{"formula": "hübnerite (MnWO4)", "xc": "DFT (PBE)", "lattice constant b [Å]": 5.814, "lattice constant c [Å]": 5.015, "cell angle β [degrees]": 91.09, "experimental value": "a = 4.83, b = 5.76, c = 4.998 Å (300 K, neutron powder diffraction, on the paper's own axes)"}